Compound & Symmetry & Case & Method & Remark & Result & experiment \\
\hline
W$_{3}$CoB$_{3}$ & Cmcm & (130)-oriented surface, top layer 2 B, then W$_{2}$B & r²SCAN & - & E$_{surf}$ 3.15 J/m2 & - \\
YMgAl & P$\bar{6}$2m & positive charge carriers (holes) & r2SCAN + spin-orbit coupling & The undoped crystal's own electrons and holes change the coefficient by 10 μV/K or more up to 10²¹ per cm³ at 300 K, up to 10²¹ at 600 K and up to 10²¹ at 900 K, and the second set's often at heavier doping and lower temperature too. Those values, of which some even have their sign reversed, hang on the overlap, and on giving electrons and holes the same relaxation time. r2SCAN can close a real gap. HSE06 gives these bands no gap & thermoelectric power at room temperature and a carrier density of 1e+18 cm⁻³ -17 uV/K; thermoelectric power at room temperature and a carrier density of 1e+19 cm⁻³ -17 uV/K; thermoelectric power at room temperature and a carrier density of 1e+20 cm⁻³ -16 uV/K; thermoelectric power at room temperature and a carrier density of 1e+21 cm⁻³ 18 uV/K & - \\
LaCuMg2S4 & Cmcm & electrons & r2SCAN + spin-orbit coupling & - & highest power factor normalised by the relaxation time at room temperature 3.0 ×10¹⁰ W/(m K² s); highest power factor normalised by the relaxation time at 600 K 7.6 ×10¹⁰ W/(m K² s); highest power factor normalised by the relaxation time at 900 K 12 ×10¹⁰ W/(m K² s) & - \\
MgHgSi$_{2}$As$_{4}$ & Aem2 & - & HSE06 & doubtful: it includes the strain energy of another functional's geometry & ΔE relative to the I$\bar{4}$ configuration 44.26 meV per atom & - \\
rock-salt BaO & Fm-3m & - & r²SCAN & - & static dielectric constant ε$_{0}$ 59.3 & static permittivity 34 (rocksalt) \\
Cu$_{3}$In$_{2}$GaSe$_{6}$ & C2 & - & Boltzmann equation in r2SCAN & - & ratio of κ$_{L}$ in the most conductive direction to that in the least conductive at room temperature (Boltzmann transport, r²SCAN) 1.07; 300 K lattice thermal conductivity (LTC) in the lowest-κ direction from r2SCAN Boltzmann transport calculations 5.46 W m-1 K-1; average frequency-normalised phonon linewidth at room temperature (Boltzmann transport, r2SCAN) 2.80 %; isotropic average of the lattice thermal conductivity at room temperature at the r2SCAN level 5.68 W m-1 K-1 & - \\
CdZnTe$_{2}$ & R3m & Zn vacancy, Δμ at the growth limit of lowest defect ΔH$_{f}$ & r2SCAN+rVV10 with HSE06 band edges & further charges may be stable & midgap formation energy 0.62 eV & - \\
ErCu3FeTi3O12 & R-3 & temperature: 300 & Boltzmann equation in the hybrid HSE06 & - & mean relative phonon linewidth at room temperature (HSE06) 6.5 %; κ$_{C}$/(κ$_{P}$ + κ$_{C}$) at room temperature (phonon BTE, HSE06) 46.17 % & - \\
Ca$_{2}$Tc$_{3}$O$_{8}$ & C2/m & - & r²SCAN & - & ΔH$_{f}$ -2.23 eV per atom & - \\
AgAlSiO4 & I-4 & - & r²SCAN & signs depend on the cell's orientation & piezoelectric constant e$_{14}$ -0.20 C/m2; piezoelectric constant e$_{15}$ -0.09 C/m2; piezoelectric constant e$_{31}$ -0.18 C/m2; piezoelectric constant e$_{36}$ -0.22 C/m2 & - \\
Ru$_{7}$Ir & Cmm2 & - & PBEsol & - & wavenumber of the lowest-lying optical phonon at the Brillouin zone centre (negative if imaginary) 135.1 cm-1; e-ph coupling constant 0.414; electronic MFP λ$_{e}$ (T = 300 K) 8.237 nm & - \\
MnFeS$_{3}$ & P2$_{1}$/m & - & HSE06 & - & theoretical smallest valence-to-conduction band separation at the same k-point 0.35 eV & - \\
Fe2MoO4 & C2/m & - & r2SCAN+U shifted to the HSE06 gap & - & long-wavelength refractive index 2.42; high-frequency dielectric constant 5.85; index of refraction n for 589 nm light 2.88; double refraction at long wavelengths 0.194; Δn(589 nm) 0.476; direct-transition absorption onset at α = 1 × 10⁴ cm⁻¹ 1.79 eV & - \\
La$_{2}$Cu$_{2}$AlGa$_{5}$ & Amm2 & ε_[001] = -1.2%, uniaxial & HISS+SOC & - & DOS near E$_{F}$ (about ±0.2 eV) 0.296 states/eV per atom & - \\
Ta$_{2}$O$_{5}$ glass & - & Au-for-Ta substitution & HSE06 & this method missed its lab check; a learned potential made the glass & standard deviation of the site distribution of vertical levels for the 0 to -1 transition, referenced to the valence band top 0.52 eV; standard deviation of the site distribution of vertical levels for the -1 to -2 transition, referenced to the valence band top 0.41 eV; standard deviation of the site distribution of vertical levels for the -2 to -1 transition, referenced to the valence band top 0.18 eV; standard deviation of the site distribution of vertical levels for the -2 to -3 transition, referenced to the valence band top 0.19 eV; standard deviation of the site distribution of vertical levels for the -3 to -2 transition, referenced to the valence band top 0.66 eV; standard deviation of the site distribution of vertical levels for the -3 to -4 transition, referenced to the valence band top 0.54 eV & - \\
KCuHfS$_{3}$ & Cmcm & - & r²SCAN & without LO-TO splitting & ω$_{max}$(Γ) 344 cm-1 & - \\
Ga2AlN3 & Imm2 & holes & r2SCAN + spin-orbit coupling & - & highest power factor normalised by the relaxation time at room temperature 26 ×10¹⁰ W/(m K² s); highest power factor normalised by the relaxation time at 600 K 68 ×10¹⁰ W/(m K² s); highest power factor normalised by the relaxation time at 900 K 110 ×10¹⁰ W/(m K² s) & - \\
CsAgC$_{2}$ & P4/mmm & - & optB88-vdW & without LO-TO splitting & ω$_{max}$(Γ) 1966 cm-1 & CsAgC2 (P42/mmc): highest zone-centre phonon 1965 cm⁻¹ (powder, Raman) \\
Ba2YNbO6 & Fm-3m & - & r²SCAN & - & calculated density 6.06 g/cm³; decomposition energy (negative if stable) -68 meV per atom; cohesion energy 6.56 eV per atom & density 6.11 g/cm³ \\
4H-tin(IV) sulfide & - & 300 K & r2SCAN+rVV10 & - & median group speed of heat-carrying modes in the direction of poorest heat conduction 1.5 km s⁻¹; κ-weighted median phonon lifetime for transport along the least conductive direction 57 ps & - \\
Ca3Mg & Cmcm & +1.5% uniaxial strain along [001] & r²SCAN & - & a-axis lattice constant 4.023 Å; length of lattice vector b 14.14 Å; c 10.78 Å; calculated density 1.565 g/cm³; nearest-neighbor distance averaged over all atoms 3.439 Å; shortest Ca–neighbor distance in the first coordination shell 3.433 Å & - \\
Rb5CuO2(CO3) & Pmm2 & - & r²SCAN & - & conduction-band effective mass 0.85 m_e & - \\
Fe$_{5}$Co$_{6}$In & Immm & -1.6% biaxial strain parallel to (001) & PBEsol & - & a-axis lattice constant 3.952 Å; length of lattice vector b 5.660 Å; c 12.20 Å; calculated density 9.098 g/cm³; nearest-neighbor distance averaged over all atoms 2.394 Å; shortest Fe–neighbor distance in the first coordination shell 2.365 Å & - \\
TaNbO$_{5}$ & Cm & +4.5% [001]/[010] shear strain & PBEsol & - & theoretical minimum direct band gap 2.956 eV & - \\